Measured properties

Task: give the experimental result for EuMg2Sb2 (P-3m1, Z = 1, X-ray diffraction).
Answer: conventional cell volume 147.4 Å³, or 29.49 Å³ per atom

Task: give the experimental result for La7VSe5O7 (Cmcm, Z = 4, single crystal, single-crystal X-ray diffraction).
Answer: conventional cell volume 1656 Å³, or 20.69 Å³ per atom

Q: What conventional cell volume has been measured for Mg3Ce (D0_3, Fm-3m, Z = 4)?
A: 408.5 Å³, or 25.53 Å³ per atom.

Task: give the experimental result for Sr2BN2Cl (Pnma, Z = 4, diffraction).
Answer: conventional cell volume 473.4 Å³, or 19.73 Å³ per atom

Q: What conventional cell volume has been measured for BaTi0.5Mn0.5O3 (12R-type perovskite, R-3m, hexagonal axes, 60 atoms per cell, 300 K, hexagonal setting, neutron powder diffraction)?
A: 783 Å³, or 13.05 Å³ per atom.

Task: give the experimental result for CdSe (hexagonal, P63mc, 4 atoms per cell).
Answer: conventional cell volume 112.9 Å³, or 28.22 Å³ per atom

Q: What conventional cell volume has been measured for Li2Sr3 (P42/mnm, Z = 4)?
A: 792.6 Å³, or 39.63 Å³ per atom.

Task: give the experimental result for AuSb2 (pyrite type, Pa-3, Z = 4).
Answer: conventional cell volume 293.7 Å³, or 24.47 Å³ per atom

Task: give the experimental result for CoTa2O6 (trirutile, P42/mnm, 18 atoms per cell, 300 K, powder XRD Rietveld refinement).
Answer: conventional cell volume 206 Å³, or 11.44 Å³ per atom

Task: give the experimental result for EuOBr (P4/nmm, Z = 2).
Answer: conventional cell volume 121.8 Å³, or 20.29 Å³ per atom

Task: give the experimental result for SnTe (NaCl type, Fm-3m, 8 atoms per cell, 300 K).
Answer: conventional cell volume 252.3 Å³, or 31.54 Å³ per atom

Task: give the experimental result for ZnPH5CNO3 (P21/c, 48 atoms per cell, 298 K, diffraction).
Answer: conventional cell volume 490.2 Å³, or 10.21 Å³ per atom

Q: What conventional cell volume has been measured for GdNiH3SO7 (Pnma, Z = 4, 223 K, diffraction)?
A: 533.1 Å³, or 10.25 Å³ per atom.

Task: give the experimental result for Na3SbSe4 (I-43m, Z = 2, diffraction).
Answer: conventional cell volume 422 Å³, or 26.38 Å³ per atom

Q: What conventional cell volume has been measured for NaSn (I41/acd, 64 atoms per cell, diffraction)?
A: 1903 Å³, or 29.73 Å³ per atom.

Q: What conventional cell volume has been measured for K2Zr(PO4)2 (P-3, Z = 1, single crystal)?
A: 209.1 Å³, or 16.08 Å³ per atom.